Simulation summary

As measured, unstrained NbC (Fm-3m) has a zone-centre TO phonon of 17 THz (zone-centre optical mode, TO and LO not distinguished). DFT-PBEsol predicts that rock-salt NbC (Fm-3m) (+2.4% uniaxial strain along [110]) (remark: without LO-TO splitting) has a highest Γ-point phonon frequency of 549 cm-1.

DFT-HSE06 predicts that CrLi4N3 (No. 64) has a computed direct gap Eg^dir of 2.01 eV.

DFT-r2SCAN gives ThCr2Si2-type As2Ni2Pr an E_form of -0.9 eV atom⁻¹.

r²SCAN+U gives MgNiO2 (No. 123) a net magnetization of 0.0 μB per atom.

As measured, Ir (Fm-3m) has a product of resistivity and mean free path of 3.8 10⁻¹⁶ Ω m² (film, 295 K, by Fuchs' model, Fuchs-Sondheimer fit of resistivity against thickness). DFT-PBE predicts that fcc iridium (No. 225) (at 10 gigapascals) has a density of states within about 0.2 eV of the Fermi energy of 0.861 states/eV per atom, an average band velocity magnitude at EF of 8.280 10⁵ m/s, a ħω_p (directional average) of 10.98 eV and a direction-averaged ρλ of 3.622 10⁻¹⁶ Ω m².

MACE-MPA-0 (machine-learned potential) gives Heusler ZrCu2Al (Fm-3m) a Voigt–Reuss–Hill shear modulus of 58.80 GPa, an E_Hill of 154.0 GPa, a C11 of 185.5 GPa, a C12 of 109.0 GPa, a C44 of 78.48 GPa and a Poisson's ratio (Hill) of 0.309.

As measured, Cl2Hg3Te2 (I213) has a volume of 29.01 Å³/atom (diffraction). DFT-r2SCAN gives Cl2Hg3Te2 (No. 199) an atomic volume of 30 Å³ per atom.

DFT-HSE06 gives B2InO6Pa (No. 148) a computed energy band gap of 3.6 eV.

Experimentally, unstrained SiC (2H, P63mc) has a band gap of 3.2 eV. WC gives 2H-SiC (P63mc) (+3% biaxial strain in the (0001) plane) a computed energy band gap of 2.2 eV.

DD-r²SCANH with spin-orbit coupling predicts that C4La2O6 (No. 12) has a DD-r²SCANH Eg(min. direct) − Eg(fundamental) of 0.19 eV.

DFT-r2SCAN predicts that Na2O3Pb2 (No. 15) has an E_form of -1.4 eV atom⁻¹.

Experimentally, unstrained BaS (Fm-3m) has a band gap of 3.81 eV (an indirect gap, at an unstated temperature). HSE06@PBE gives rock-salt barium sulfide ((001) in-plane biaxial strain of -1%) a computed energy band gap of 3.0 eV.

DFT (LDA) predicts that NaScS2 (R-3m) has an atomic volume of 19 Å³ per atom.

r²SCAN+rVV10 predicts that Cs2HgO12P4 (No. 82) has an E_form of -2.2 eV atom⁻¹.

VASP (PBEsol with hybrid band edges) predicts that Ge, doped with 10^18 cm⁻³ Zn, grown at 900 °C (remark: in holes, at the solubility limit) has a log₁₀(doping limit/cm⁻³) of 19.39.

VASP (PBE+U) predicts that the Zn–As center in Ga30In6N36 has a trap energy measured from the top of the valence band of 0.7849 eV, a common logarithm of the hole capture coefficient Ch of -10.4 cm³/s, a temperature of the DLTS peak of 443 K and a radiative electron capture coefficient of 0.693 10⁻¹³ cm³/s.